| formula | space group | case | experiment | method | remark | result |
|---|---|---|---|---|---|---|
| CeIn2 | #74 | - | - | r²SCAN | - | interband contribution to ε_2 at 0.5 eV 57; interband contribution to ε_2 at 0.75 eV 39; interband contribution to ε_2 at 1 eV 29; interband contribution to ε_2 at 1.25 eV 27; interband contribution to ε_2 at 1.5 eV 25; interband contribution to ε_2 at 2 eV 21 |
| LuNiBC | #129 | - | - | r²SCAN | - | interband contribution to ε_2 at 3 eV 11; interband contribution to ε_2 at 5 eV 5.6 |
| Ag2IrO4 | #12 | - | - | r²SCAN | metallic, and in good metals electrons carry most of the heat | Pugh ratio (K/G) 2.99; longitudinal elastic wave velocity (v_l) 4.37 km/s; transverse elastic wave velocity v_t 2.10 km/s; mean sound velocity v_m 2.36 km/s; Debye temperature T_D 301 K; theoretical minimum κ_L 0.88 W/mK |
| C16H18BrNO4 | #4 | - | - | r²SCAN+rVV10 | - | m_e* along b 6.6 m₀ |
| HMnCl3 | #2 | - | - | rVV10 | not the ground state | polycrystalline shear modulus in the Voigt-Reuss-Hill approximation 8.82 GPa; VRH-averaged elastic modulus E 22.69 GPa; maximum local spin moment 4.447 μ_B; Poisson's ratio ν_H in the Hill approximation 0.286 |
| Fe2UO6 | #162 | - | - | r²SCAN | - | volume 11.4 Å3/atom |
| Sr5LaAg6 | #71 | - | - | r²SCAN | - | ħω_p (intraband, unscreened) 4.02 eV; minimum Drude plasma frequency over polarization directions 3.56 eV; lowest plasmon energy 10.12 eV; plasmonic quality factor −ε_1/ε_2 at 633 nm 0.25; solar absorptivity of the opaque material 40 %; daylight transmittance of a 10 nm film 49 % |
| YScRhNi | #216 | - | - | RPA@r²SCAN | - | E_form -0.65 eV per atom |
| Sc3Ni7B2 | R-3m | - | - | r²SCAN | - | interband contribution to ε_2 at 3 eV 12; interband contribution to ε_2 at 5 eV 7.2 |
| NdZnPO | R-3m | - | - | r²SCAN | - | volume 17.8 Å3/atom |
| BaPt4Ga2 | #136 | - | - | r²SCAN | - | DOS at the Fermi level 0.47 per eV per atom |
| Ag2AlBSe4 | I-4 | Se vacancy | - | r²SCAN with HSE06 band edges | - | zero-phonon line (ZPL) for hole capture at q = -1 1.70 eV; Franck-Condon shift d_FC for capture of a hole by a center of charge -1 0.36 eV; mean phonon energy ħω for hole capture at q = -1 34 meV; lower bound on the Huang–Rhys factor S for hole capture in charge state -1 10.4; classical energy barrier for hole capture by multiphonon emission at charge -1 1.27 eV; PL band maximum ħω_max for radiative capture of a VBM hole in charge state -1 1.34 eV |
| LaCuMnSe3 | P21/m | - | - | r²SCAN | - | average phonon frequency of the La atoms 104 1/cm; average phonon frequency of the Cu atoms 119 1/cm; average phonon frequency of the Mn atoms 118 1/cm; average phonon frequency of the Se atoms 133 1/cm |
| C8H6Cl2O4 | #62 | small electron polaron | - | r²SCAN+rVV10 | the carrier may be free | trapping energy 0.14 eV; level depth from the CBM (E_CBM − E) 0.48 eV; distortion energy E_dist 0.34 eV |
| TiO2-II | Pbcn | (110) surface, ending in O over Ti | - | r²SCAN | - | outward relaxation of surface O atoms relative to the slab center 0.32 Å |
| SrBi2O6 | #162 | 5 GPa | - | HSE06 | - | relative volume change -5.708 % |
| LaNi4Zn8 | #139 | - | - | r²SCAN | - | mean atoms-in-molecules (AIM) charge on La 1.45 e; mean atoms-in-molecules (AIM) charge on Ni -0.40 e; mean atoms-in-molecules (AIM) charge on Zn 0.02 e |
| Sr2PaNpS6 | #14 | - | - | r²SCAN+rVV10 | - | n(Pa 6d) per atom summed over filled states 2.8; n(Pa 5f) per atom summed over filled states 1.6; occupied Pa 5f band center relative to the valence band maximum -2.49 eV; n(Np 6d) per atom summed over filled states 2.0; n(Np 5f) per atom summed over filled states 4.2; occupied Np 5f band center relative to the valence band maximum -0.42 eV |
| LiTlZnBr4 | #11 | - | - | r²SCAN+rVV10 | - | electron mass 7° off the ab-plane normal 0.63 m₀; m_e* along b 1.2 m₀; electron mass 7° off the a-axis 1.2 m₀ |
| Ag2TlBiI4Br2 | P1 | - | - | PBEsol | - | volume 36.7 Å3/atom |
| CaTaRh2 | P4/mmm | - | - | r²SCAN | - | n(Ta 5d) per atom summed over filled states 3.8; occupied Ta 5d band centre relative to E_F -3.61 eV; n(Rh 4d) per atom summed over filled states 8.4; occupied Rh 4d band centre relative to E_F -2.98 eV |
| Zr4BiAsP2 | #187 | - | - | r²SCAN | - | As quadrupolar coupling constant C_Q (absolute value) 13.0 MHz; highest-frequency As NQR line 6.52 MHz; principal EFG component V_zz at the P site 0.56 ×10²¹ V/m²; EFG asymmetry parameter η at the P site 0.00 |
| PbI2 | #186 | - | PbI2 (R-3m): volume 41.84 Å³/atom (diffraction) | r²SCAN+rVV10 | - | volume 42.4 Å3/atom |
| NbNi3 | Pmmn | - | - | r²SCAN | - | bulk modulus K 231 GPa |